First-principles data

Task: estimate the r2SCAN+D4 result for orthorhombic AlBNP (#25) (-2% biaxial strain in the (010) plane).
Answer: electronic DOS in a window of about ±0.2 eV centered on the Fermi energy 0.144 states/eV per atom and average in-plane normal stress (+ tensile, − compressive) -4.873 GPa

Q: What does r2SCAN give for trigonal Mg₆S₂SeTe₃ (#156)?
A: The average volume per atom is 28.4 A^3/atom.

Q: What does r2SCAN+rVV10 give for triclinic Bi₇PtSb₂₄S₄₈ (#1)?
A: The ρ_calc is 5.10 g/cm³, the energy above the convex hull of competing phases is 42 meV atom⁻¹ and the atomization energy per atom is 3.30 eV per atom.

Task: estimate the r2SCAN result for orthorhombic Zr₂V₃Co (#38).
Answer: per-atom electron population of the occupied Zr(4d) states 3.2, mean energy of the filled zirconium 4d states measured from the Fermi level -1.60 eV, per-atom electron population of the occupied V(3d) states 4.0, mean energy of the filled vanadium 3d states measured from the Fermi level -1.28 eV, per-atom electron population of the occupied Co(3d) states 7.9 and mean energy of the filled cobalt 3d states measured from the Fermi level -2.02 eV

Q: What does r2SCAN+rVV10 give for the (112̄0) face of rhombohedral CdGa₄As₄S (#160)?
A: The γ_surf is 0.78 J m⁻².

Q: What does r2SCAN+U+rVV10 give for monoclinic Fe(SO₄)₂ (#12)?
A: The spin polarization P of the electric current is -100 %.

Q: What does r2SCAN+rVV10 give for R-3m Pt2Te3(0001) on Pnma GdAlO3(110) (remark: this method failed a lab check: work of separation)?
A: The ideal work of separation (W_sep) is 0.389 J m⁻².

Q: What does r2SCAN give for rhombohedral Y₃CoNi₈ (#166)?
A: The average volume per atom is 14.2 A^3/atom.

Q: What does r2SCAN give for orthorhombic LaRuSi₃ (#65)?
A: The incompressibility is 113 GPa.

Task: estimate the PET-OMat-S (machine-learned potential) result for the (0 1 0) face of double perovskite La₂ZnRhO₆ (8.5 Å film).
Answer: γ_surf 1.07 J m⁻²

Task: estimate the r2SCAN shifted to the HSE06 gap result for monoclinic BaGaPaO₅ (#15).
Answer: RI (long-wavelength limit) 1.85, ε_∞ 3.43, index of refraction at 589 nm 1.88, birefringence in the long-wavelength limit 0.037, refractive-index anisotropy at 589 nm 0.038 and V_d 43

Q: What does r2SCAN give for cubic Ti₃ZnO (#221)?
A: The maximum on-site magnetic moment is 0.38 μB, the saturation magnetization is 0.00 T, the magnitude of the spin polarization at the Fermi level is 0.00 % and the FM stabilisation energy against the most favourable competing order is -9 meV per magnetic atom.

Q: What does r2SCAN+rVV10 with HSE06 band edges give for N_{Ge} in tetragonal Ga₂GeTe (#122) (in the growth that favours it most)?
A: The E_form at the VBM (q = +1) is 1.76 eV and the E_form at the VBM (q = -1) is 3.24 eV.

Task: estimate the r2SCAN + spin-orbit coupling result for orthorhombic Cu₂SnS₃ (#36) (remark: The undoped crystal's own electrons and holes change the coefficient by 10 μV/K or more up to 10¹⁹ per cm³ at 300 K, up to 10²⁰ at 600 K and up to 10²⁰ at 900 K, and the second set's often at heavier doping and lower temperature too. Those values, of which some even have their sign reversed, hang on the gap, and on giving electrons and holes the same relaxation time. r2SCAN usually makes a gap too narrow. HSE06 gives these bands a gap of 0.70 eV).
Answer: intrinsic S_aa(300 K) -114 uV/K, intrinsic S_aa(600 K) -106 uV/K, intrinsic S_aa(900 K) -114 uV/K, Seebeck tensor component S_bb at 300 K without doping -63 uV/K, Seebeck tensor component S_bb at 600 K without doping -50 uV/K and Seebeck tensor component S_bb at 900 K without doping -49 uV/K

Q: What does r2SCAN give for cubic Li₂BaSrH₆ (#225)?
A: The E_hull is 8 meV atom⁻¹, the atomization energy per atom is 2.71 eV per atom and the ρ_calc is 3.42 g/cm³.

Task: estimate the r2SCAN result for tetragonal Ti₅CrRu₄ (#123).
Answer: DOS at E_F 0.44 per eV per atom

Q: What does HSE06 give for NASICON-type KZr₂(PO₄)₃?
A: The calculated electronic band gap is 6.29 eV.

Task: estimate the r2SCAN result for Cu2InAlSe2S2 (C2).
Answer: C46 -0.8 GPa

Q: What does r2SCAN give for the (101) surface of Hf3Ni4Sb4 (I-42m) (ending in Sb over Ni)?
A: The workfunction is 4.47 eV.

Q: What does r2SCAN give for Fe₈₂Ga₆B₁₂ amorphous alloy (at.%) (remark: a learned potential made the glass)?
A: The density d is 7.51 g/cm³.

Q: What does HSE06 give for Cl_{O} in monoclinic ordered Mg₀.₅Cd₀.₅O (#8) (site 2a at 0.31 0 0.46)?
A: The donor level (+1/0) above E_v is 2.36 eV and the donor level (+1/0) below E_c is 0.06 eV.

Experiment gives C9H6N2O2S (P-1) a volume of 11.22 Å³/atom (293 K, diffraction).
Q: What does r2SCAN+rVV10 give for triclinic C₉H₆N₂O₂S (#2)?
A: The average volume per atom is 10.5 A^3/atom.

Task: estimate the r2SCAN+rVV10 with HSE06 band edges result for P4₂/mnm SnO₂(100) covered by P2₁/c LaTaO₄(100).
Answer: E_v(LaTaO₄) - E_v(SnO₂) -0.551 eV and E_c(LaTaO₄) - E_c(SnO₂) 1.60 eV

Task: estimate the r2SCAN result for LaBS3 (Pna21).
Answer: maximum polar LO phonon wavenumber 886 cm-1